{"compound": "Mg₂PI", "space_group": "R3̄m", "method": "r2SCAN+rVV10", "density [g/cm³]": 3.66, "energy above competing phases [meV/atom]": 62, "cohesive energy [eV/atom]": 3.06}
{"compound": "ordered GaTe₀.₂₅Se₀.₇₅", "space_group": "P3m1", "method": "SevenNet-l3i5+D3(BJ) (machine-learned potential)", "lowest optical phonon at the zone centre (negative if imaginary) [cm⁻¹]": 15.44}
{"compound": "Ga₂Sb₂Te₅", "space_group": "R3m", "method": "HSE06", "calculated band gap [eV]": 0.62}
{"compound": "rubidium palladium hydride Rb₃PdH₃", "space_group": "P4/mmm", "method": "r2SCAN+rVV10", "change of the mean refractive index with pressure [10⁻³ per GPa]": 30.44, "largest stress-optic coefficient [per TPa]": 89.8, "largest acousto-optic figure of merit for longitudinal sound [10⁻¹⁵ s³/kg]": 93.06, "largest Brillouin figure n⁷p²/ρv [10⁻⁹ m² s/kg]": 480.9}
{"compound": "rocksalt zirconium carbide", "system": "at 1.5 GPa", "method": "PET-OMAD-S (machine-learned potential)", "bulk modulus [GPa]": 229, "experimental value": "ZrC (Fm-3m) at ambient pressure: bulk modulus = 220 GPa (single crystal, 298 K)"}
{"compound": "BaVMnH6", "space_group": "Ima2", "method": "r2SCAN", "largest atomic moment [μB]": 3.54, "magnetisation [T]": 0.00, "lead of parallel spins over the best other order [meV per magnetic atom]": -259.3}
{"compound": "NaInSi₂O₆ clinopyroxene", "method": "PBE", "volume [Å³/atom]": 12.1, "experimental value": "volume = 11.59 Å³/atom (diffraction)"}
{"compound": "Ca₂CdTeO₆", "space_group": "P2₁/c", "method": "r2SCANh", "calculated least direct gap [eV]": 3.73, "calculated band gap with spin-orbit coupling [eV]": 3.73, "density [g/cm³]": 5.45, "energy above competing phases [meV/atom]": -1, "experimental value": "band gap = 3.9 eV (powder, diffuse reflectance)"}
{"compound": "Au2In2Bi", "space_group": "P63/mmc", "method": "r2SCAN", "shear modulus [GPa]": 17, "Young's modulus [GPa]": 48}
{"compound": "vanadium molybdenum oxide V₂MoO₈", "space_group": "Pc", "method": "r2SCAN+rVV10", "density [g/cm³]": 3.82, "cohesive energy [eV/atom]": 5.82}
{"compound": "cesium lithium cadmium telluride CsLiCd₃Te₄", "space_group": "R3m", "method": "r2SCAN+rVV10", "formation energy [eV/atom]": -0.78}
{"compound": "ordered Cd₀.₅Hg₀.₅Se", "space_group": "P3m1", "system": "1 + 1 superlattice", "method": "rSCAN", "remark": "doubtful: the gap is so narrow that the bands may be crossed or inverted", "calculated band gap [eV]": 0.13}